We ran HSE on tetragonal HfZr2Ni (P4/mmm) and found that its compression modulus is 119 GPa.

We ran r2SCAN+U on triclinic Co3OF5 (P-1) and found that its compression modulus is 122 GPa.

We ran HSE on cubic LiHfPtGa (F-43m) and found that its compression modulus is 150 GPa.

When orthorhombic Er2S3 (erbium sesquisulfide) (Pnma) is calculated with r²SCAN, the compression modulus is 88 GPa.

We ran MACE-MPA-0 (machine-learned potential) on monoclinic Sc4BBr3Cl2 (C2/m) and found that its compression modulus is 28 GPa.

We ran r²SCAN on Sr2In7 (P-3m1) and found that its compression modulus is 41 GPa.

When Bi2Hg4TaF12 (P1) is calculated with r²SCAN, the compression modulus is 21 GPa.

When tetragonal FePd4 (I4/m) is calculated with r²SCAN, the compression modulus is 184 GPa.

As measured, BaSnO3 (Pm-3m) has a bulk modulus of 145.8 GPa (polycrystal, 95% dense, ultrasonic pulse-echo). We ran r²SCAN on cubic barium tin oxide and found that its compression modulus is 159 GPa.

We ran r2SCAN+rVV10 on C14H14OSe (P-1) and found that its compression modulus is 12 GPa.

We ran r²SCAN on rhombohedral Th2CN (R-3m) and found that its compression modulus is 170 GPa.

When Ag2PdO2 (C2/m) is calculated with r²SCAN, the compression modulus is 102 GPa.

When tetragonal MgPd9Ga2 (P4/mmm) is calculated with r²SCAN, the compression modulus is 164 GPa.

We ran r²SCAN on tetragonal Zr4TaC5 (I4/m) and found that its compression modulus is 252 GPa.

When trigonal CaMgPt2Si2 (P-3m1) is calculated with r²SCAN, the compression modulus is 103 GPa.

When monoclinic Cu3Se4 (C2/m) is calculated with r²SCAN, the compression modulus is 77 GPa.